Simulation summary

[PBEsol+DMFT] Ta3NbP8 (P1): γ_el = 1.14 mJ/(mol K²)
[r2SCAN meta-GGA] ZrB12 (#225): superconducting gap Δ = 0.81 meV, superconducting gap spread = 11 %, London penetration depth λ_L = 39 nm, coherence length = 180 nm, renormalized Sommerfeld coefficient γ_0(1 + λ_ep) = 4.9 mJ/(K² mol of formula units), N(E_F) for both spins = 0.09 per eV per atom [measured: Sommerfeld coefficient 4.4 mJ/(mol K²) (at low temperatures, from the heat capacity, on a single crystal)]
[GGA-PBEsol] TiCu2 (#191): min. optical phonon freq. at Γ (imag. as negative) = 84.30 cm⁻¹, linear CTE α_avg (300 K) = 11.49 ppm/K, linear thermal expansion coefficient perpendicular to the c axis at room temperature = 10.60 ppm/K, linear thermal expansion coefficient parallel to the c axis at room temperature = 13.27 ppm/K, Grüneisen γ(300 K) = 1.699, C_P(T = 300 K) = 72.45 J/(mol K)
[PBEsol+DMFT] W2VSnS8 (#44), -1.5% biaxial strain parallel to (010): γ_el = 35.16 mJ/(mol K²)